Crystal, Symmetry, Theory, Result, measured
hexagonal close-packed Ru, -, PBEsol, directionally averaged linear coefficient of thermal expansion (CTE) at 300 K 5.780 ppm/K; linear thermal expansion coefficient perpendicular to the c axis at 300 K 5.380 ppm/K; linear thermal expansion coefficient parallel to the c axis at 300 K 6.579 ppm/K; heat-capacity-weighted average of the mode Grüneisen parameters at 300 K 2.061; Cp at 300 K 23.76 J/(mol K); S(298.15 K) 27.45 J/(mol K), "linear thermal expansion coefficient = 6.4 10⁻⁶/K (polycrystal, 298 K, CRC Handbook value), linear thermal expansion coefficient = 6.7 10⁻⁶/K (hcp, in the basal plane, 300 K), linear thermal expansion coefficient = 8.8 10⁻⁶/K (hexagonal, along c, 323 K), heat capacity = 23.3 J/(mol K) (cph, 273 K), standard entropy = 28.5 J/(mol K) (298.15 K, evaluated compilation)"
rock-salt CsBr, Fm-3m, r2SCAN, directionally averaged linear coefficient of thermal expansion (CTE) at 300 K 35.13 ppm/K; heat-capacity-weighted average of the mode Grüneisen parameters at 300 K 1.535; Cp at 300 K 51.92 J/(mol K); S(298.15 K) 116.76 J/(mol K), "CsBr (Pm-3m): linear thermal expansion coefficient = 47.2 10⁻⁶/K (300 K), Grüneisen parameter = 1.93 (expansion), standard entropy = 113 J/(mol K) (298 K); CsBr (cubic, Pm-3m): heat capacity = 51.76 J/(mol K)"